[PET-OMAD-S (machine-learned potential)] hexagonal YScCS (space group P63mc, #186): bulk elastic modulus = 113 GPa
[r²SCAN] Sr7Os4O19 (space group C2/m): Sr 4d partial density of states at the Fermi level per eV per Sr atom = 0.039, Os 5d partial density of states at the Fermi level per eV per Os atom = 0.95, O 2p partial density of states at the Fermi level per eV per O atom = 0.21
[PET-MAD-S 1.6 (machine-learned potential)] Nb2VWC3 (space group R3m): lowest zone-center optical phonon frequency (negative if imaginary) = 87.57 cm^-1
[HSE] Mn3OF8 (space group Cc): highest Mn on-site moment magnitude within atom-centered spheres = 3.29 μ_B
[r²SCAN] IrAl3 (space group P-3m1): volumetric mass density = 7.517 g/cm³, avg. NN distance rNN = 2.621 angstrom, a-axis length = 2.884 angstrom, length of lattice vector c = 8.379 angstrom, average distance from the Ir site to its 12 nearest neighbors = 2.724 angstrom
[PBEsol+DMFT] tetragonal K2CuAuF6 (space group I4/mmm, #139): largest local d moment surviving at long times in the paramagnet = 0.812 μ_B, maximum instantaneous local moment of a d shell = 0.988 μ_B, quasi-particle mass in units of the bare band mass = 5.351
[r²SCAN+U] (1-10) triclinic SrVF6 surface (space group P-1, #2), top layer F, then F and F, from the bulk band edges: surface electron affinity χ = 6.12 eV
[HSE] rock-salt GeTe: computed band-gap energy = 0.72 eV; vs measured: GeTe (amorphous): optical gap = 0.7 eV (298 K, Tauc extrapolation, optical absorption)
[r²SCAN] orthorhombic La6AgIn5 (space group Cmmm, #65): plasma frequency = 2.21 eV, root-mean-square Fermi velocity = 2.81 ×10⁵ m/s, λ × ρ0 = 34.9 ×10⁻¹⁶ Ω m², lowest free-carrier plasma energy = 2.16 eV, ħω_p (max) = 2.29 eV, resistivity–mean free path product along the best axis = 29.6 ×10⁻¹⁶ Ω m²
[r²SCAN] L12 NiPt3 (space group Pm-3m, #221) (remark: metallic, and in good metals electrons carry most of the heat): Pugh's ratio B/G = 2.67, speed of longitudinal sound waves = 4.51 km/s, transverse sound velocity = 2.26 km/s, mean acoustic wave velocity = 2.53 km/s, Debye temperature (ΘD) = 311 K, κ_min = 0.85 W m-1 K-1
[r²SCAN] CoTeSe (space group P213): n(Co 3d) per atom summed over filled states = 7.9, Co 3d-band center vs. EF (occupied states) = -2.00 eV, n(Te 5s) per atom summed over filled states = 1.9, Te 5s-band center vs. EF (occupied states) = -12.14 eV, n(Te 5p) per atom summed over filled states = 4.0, Te 5p-band center vs. EF (occupied states) = -4.22 eV
[r²SCAN+rVV10] Ag3PTe4 (space group Pmn21): shear modulus G = 12 GPa, Young's modulus = 33 GPa
[GGA-PBEsol] monoclinic AgTl2TaO4 (space group Cm, #8), keeping the KTl2TaO4 lattice: computed minimum vertical band gap = 2.568 eV
[r²SCAN] orthorhombic Pt2GaCrO8 (space group Cmmm, #65), temp. 300 K (remark: metallic, and in good metals electrons carry most of the heat; the lattice part leaves out scattering by electrons, so may be too high): lattice thermal conductivity = 34 W m-1 K-1, phonon thermal conductivity of the isotopically pure crystal = 34 W m-1 K-1, phonon thermal conductivity κph in grains of size 100 nm = 17 W m-1 K-1, lattice thermal diffusivity αL = 12 mm²/s, volumetric heat capacity at constant volume = 2.89 MJ/(m³ K), heat-capacity-weighted anharmonic phonon linewidth as a percentage of frequency = 0.81
[PBE+U] BaTmFe4O7 (space group P1): heat of formation = -2.27 eV atom⁻¹
[r²SCAN] hexagonal Zr3IrPt2Al3 (space group P-62m, #189): mean imaginary part of the interband dielectric function from 800 to 2500 nm = 39
[r²SCAN] La3AlCrS7 (space group P63): maximum local magnetic moment = 3.36 μ_B, saturation magnetization = 0.00 T, energy of the lowest non-ferromagnetic order relative to the ferromagnetic state = -10 meV per magnetic atom
[HSE] Na2BaSrSb2 (space group P-4m2): computed minimum vertical band gap = 2.025 eV
[r²SCAN+rVV10] TlC6OF5 (space group P-1): mean Bader basin volume V_Bader of Tl = 31.3 Å³, mean Bader basin volume V_Bader of C = 7.7 Å³, mean Bader basin volume V_Bader of O = 14.1 Å³, mean Bader basin volume V_Bader of F = 14.6 Å³
[GGA-PBEsol] SrB6 (space group Pm-3m): mean atomic volume = 10.4 Å3/atom
[HSE] hexagonal CrSi2, +4.5% strain applied along the [11-20] axis: mean atomic volume = 11.8 Å3/atom; vs measured: unstrained CrSi2 (P6422): volume = 12.02 Å³/atom (diffraction)
[r²SCAN] tetragonal Rh2TaAl (space group I4/mmm, #139): principal EFG component Vzz at the Al site = 0.66 ×10²¹ V/m², EFG asymmetry parameter η at the Al site = 0.00, size of the Al NMR quadrupolar coupling CQ = 2.36 MHz, highest pure quadrupole resonance frequency of aluminum = 0.707 MHz
[r²SCAN] hexagonal FrTmO2 (space group P63/mmc, #194) (remark: 4f levels left out): energy above hull (E_hull) = 64 meV per atom, volumetric mass density = 9.50 g/cm³, formation energy E_f calculated with spin–orbit coupling (SOC) = -2.836 eV atom⁻¹
[r²SCAN+rVV10] C18H38N4O8 (space group P-1): mean atomic volume = 7.7 Å3/atom
[r²SCAN+rVV10 with HSE06 band edges] 2D heterostructure MoxW1−xTe2 (x = 0.25)/WSeS (remark: this method failed a lab check: barrier for holes): valence band discontinuity ΔEv (positive if higher in WSeS) = -1.019 eV
[r²SCAN] tetragonal La2CoAuC (space group P4/mmm, #123): density of states at the Fermi level with spin-orbit coupling = 0.49 per eV per atom
[r²SCAN] monoclinic Cs2ThPu3O12 (space group C2/m, #12): VB effective density of states at room temperature = 7.1e+20 cm^-3, energy offset ΔE to the next same-spin valence band = 0.30 eV, splitting between the highest spin-up and highest spin-down valence states = 0.94 eV
[the study of a defect (r²SCAN+rVV10, against HSE06's band edges)] Mg9W12(OH)2S24Br16 (space group P3), P on S's site: defect formation energy (DFE) with EF at the center of the band gap, under defect-favoring growth conditions = 2.75 eV, acceptor-related photoluminescence band maximum ħω_max = 1.64 eV
[PBEsol+D3] SrSi2-type BaSi2, +1.5% strain applied along the [001] axis: computed band-gap energy = 0.00 eV; vs measured: unstrained BaSi2 (orthorhombic, BaSi2 type, Pnma): band gap = 1.3 eV (300 K, indirect; one of two listed values)
[r²SCAN] Y2Pd5Pt5 (space group Pmmm): Y 4d partial density of states at the Fermi level per eV per Y atom = 0.21, Pd 4d partial density of states at the Fermi level per eV per Pd atom = 0.69, Pt 5d partial density of states at the Fermi level per eV per Pt atom = 0.86
[HSE06 with spin–orbit coupling] YIrGe2 (space group Immm): intrinsic Seebeck coefficient at room temperature = -6 μV K⁻¹, intrinsic Seebeck coefficient at 600 K = -10 μV K⁻¹, intrinsic Seebeck coefficient at 900 K = -12 μV K⁻¹
[r²SCAN+rVV10] orthorhombic BaEuZnTe3 (space group Cmcm, #63): mean Bader basin volume V_Bader of Ba = 29.2 Å³, mean Bader basin volume V_Bader of Eu = 21.3 Å³, mean Bader basin volume V_Bader of Zn = 16.9 Å³, mean Bader basin volume V_Bader of Te = 45.6 Å³